Computed values

MgCo2O4 [Fd-3m] by r2SCAN+U+rVV10 -> magnetic moment 0.00 μB per atom
MoWMg₂O₆ [No. 14] by r2SCAN+U -> elastic constant (C44) 67.4 GPa, elastic constant (C55) 80.1 GPa, elastic constant (C66) 102 GPa, elastic constant (C15) 12.0 GPa, elastic constant (C25) 8.5 GPa, elastic constant (C35) -15.5 GPa
PbK₂Cl₆ [No. 164] by r²SCAN -> calculated band gap 1.50 eV
Al₃AuY₃Si₂ [No. 157], neutral V_Al, 54-atom supercell, referenced to the pure elements by rev-vdW-DF2 (remark: doubtful: it includes the strain energy of another functional's geometry) -> formation energy 0.89 eV
Sc4RhBi [P21/m] by r²SCAN -> site moments (Bi) -0.03 μB
YLaB₁₂ [No. 123] by r²SCAN -> electrons per atom (filled shells, La 5d) 1.6, band centre from the Fermi level (filled shells, La 5d) -4.97 eV, electrons per atom (filled shells, La 4f) 0.3, band centre from the Fermi level (filled shells, La 4f) -2.67 eV, electrons per atom (filled shells, Y 4d) 1.6, band centre from the Fermi level (filled shells, Y 4d) -4.47 eV
La2Pt6ZnP [Pmmn] by r²SCAN -> reflectance (450 nm) 49 %, reflectance (550 nm) 51 %, reflectance (633 nm) 52 %, reflectance (650 nm) 52 %
NaCl-type SnTe by MS2 -> isotropic shear modulus 29.3 GPa, isotropic Young's modulus 72.0 GPa, isotropic Poisson's ratio 0.230, elastic constant C11 132 GPa, elastic constant C12 0.6 GPa, elastic constant C13 0.6 GPa; vs lab value: shear modulus = 19.7 GPa (ultrasonic pulse echo), Young's modulus = 51.2 GPa (ultrasonic pulse echo), Poisson's ratio = 0.267 (isotropic average of measured elastic constants), C11 = 112.5 GPa (298 K), C12 = 7.5 GPa (298 K)
Al₂Au₃Cu [No. 99], (110) face by r²SCAN -> adsorption energy of H by r2SCAN 0.14 eV, adsorption energy of CO by r2SCAN -0.60 eV, adsorption energy of H less that of CO by r2SCAN 0.73 eV
La₅LiSi₄ON₁₀ [No. 1] by r²SCAN -> r2SCAN gap without the coupling 2.73 eV
LiSO₃F [No. 12] by r2SCAN+rVV10 -> density 2.41 g/cm³, energy above competing phases -33 meV/atom, cohesive energy 4.31 eV/atom
Sr2Pd6InGe [C2/m] by r²SCAN -> field gradient Vzz (Sr) 1.10 ×10²¹ V/m², field gradient's asymmetry (Sr) 0.13, quadrupole coupling size (Sr) 8.09 MHz, highest NQR line (Sr) 1.35 MHz, field gradient Vzz (In) -25.2 ×10²¹ V/m², field gradient's asymmetry (In) 0.07
SnCu₄Mn [No. 216] by r²SCAN -> calculated band gap 0.00 eV
LuCuSi [P63/mmc], (11-20) surface, 8.1 Å film by PET-MAD-S 1.6 (machine-learned potential) -> surface energy 1.80 J/m²
AuKAsS₃ [No. 12] by r2SCAN+rVV10 -> electron mass (along b) 0.22 m_e, electron mass (at 7° from c) 0.59 m_e, electron mass (at 7° from the normal to the bc plane) 1.1 m_e
VBr₃ [No. 2] by r2SCAN+U+rVV10 -> gap slope with pressure -104 meV/GPa, calculated gap slope with log volume 1.77 eV, calculated least direct gap slope with log volume 1.72 eV, log moment slope with log volume 0.09, hydrostatic bulk modulus 17.1 GPa
CuSeO₃ [No. 14] by r2SCAN+rVV10 -> isochoric specific heat at 298 K 0.500 J/(g K)
Ru₄MnCr [No. 38] by r²SCAN -> magnetic moment 0.00 μB per atom
MoLi₄O₅ [No. 2], Br_O (site 2 of 5), 1 of 20 replaced by HSE06 (remark: doubtful: differences from other cells or methods may come from unequal k-meshes, smearings or other settings) -> largest spin moment on one atom 0.551 μB
MgYCa₂Se₄ [No. 10] by r²SCAN -> states at the Fermi level per eV per atom of its element (Ca 3d) 0.31, states at the Fermi level per eV per atom of its element (Y 4d) 1.11, states at the Fermi level per eV per atom of its element (Se 4p) 0.035
ReSr₂LiN₄ [No. 11] by r²SCAN -> strongest infrared line 758 cm-1, strongest infrared line's intensity 1435 km/mol, total infrared intensity 6404 km/mol, highest polar longitudinal frequency 980 cm-1
HfCaO₃ [No. 63] by HSE06 (remark: doubtful: two programs disagree under PBEsol) -> formation energy -3.40 eV per atom; vs lab value: HfCaO3 (Pnma): formation enthalpy = -433 kcal/mol (298 K)
ULi₂CsBr₆ [No. 15] by r2SCAN+U -> nearest neighbours (Li–Br) 2.46 Å, nearest neighbours (U–Br) 2.88 Å, nearest neighbours (Cs–Br) 3.50 Å
GaCrInF₆ [No. 5] by PBEsol+SOC -> magnetic moment 0.44 μB per atom
AgNi₂Ru [No. 166], in the unit cell of CoNi₂Ag by PET-OMat-S (machine-learned potential) -> lowest optical phonon at the zone centre (negative if imaginary) 74.76 cm⁻¹
Sc6Ge2SiTe3 [C2/m] by r²SCAN -> mean Bader charge (Sc) 1.60 e, mean Bader charge (Ge) -1.90 e, mean Bader charge (Si) -1.92 e, mean Bader charge (Te) -1.29 e
Li2Pt(OH)6 [P-3] by r2SCAN+rVV10 -> hole mass (in the ab plane) 4.8 m_e, hole mass (along c) 2.2 m_e
AgSbS16F6 [C2/c] by rVV10 (remark: without LO-TO splitting) -> highest zone-center phonon 590 cm⁻¹
C13H9NOS [P21] by r2SCAN+rVV10 -> field gradient Vzz (O) -16.9 ×10²¹ V/m², field gradient's asymmetry (O) 0.05, quadrupole coupling size (O) 10.4 MHz, highest NQR line (O) 3.13 MHz, field gradient Vzz (N) -9.12 ×10²¹ V/m², field gradient's asymmetry (N) 0.05
Na2O2·8H2O [C2/c] by r2SCAN+rVV10 -> shear modulus 12.4 GPa, Young's modulus 32.8 GPa, Poisson ratio 0.32, density 1.68 g/cm³, hydrostatic bulk modulus 28.9 GPa, universal anisotropy index 0.59
Sn₂Au₆Ba [No. 123] by r²SCAN -> volume 22.7 Å³ per atom
BeP₂ [No. 14] by r²SCAN -> elastic constant (C44) 55.6 GPa, elastic constant (C55) 75.2 GPa, elastic constant (C66) 73.5 GPa, elastic constant (C15) -6.1 GPa, elastic constant (C25) 7.1 GPa, elastic constant (C35) -0.9 GPa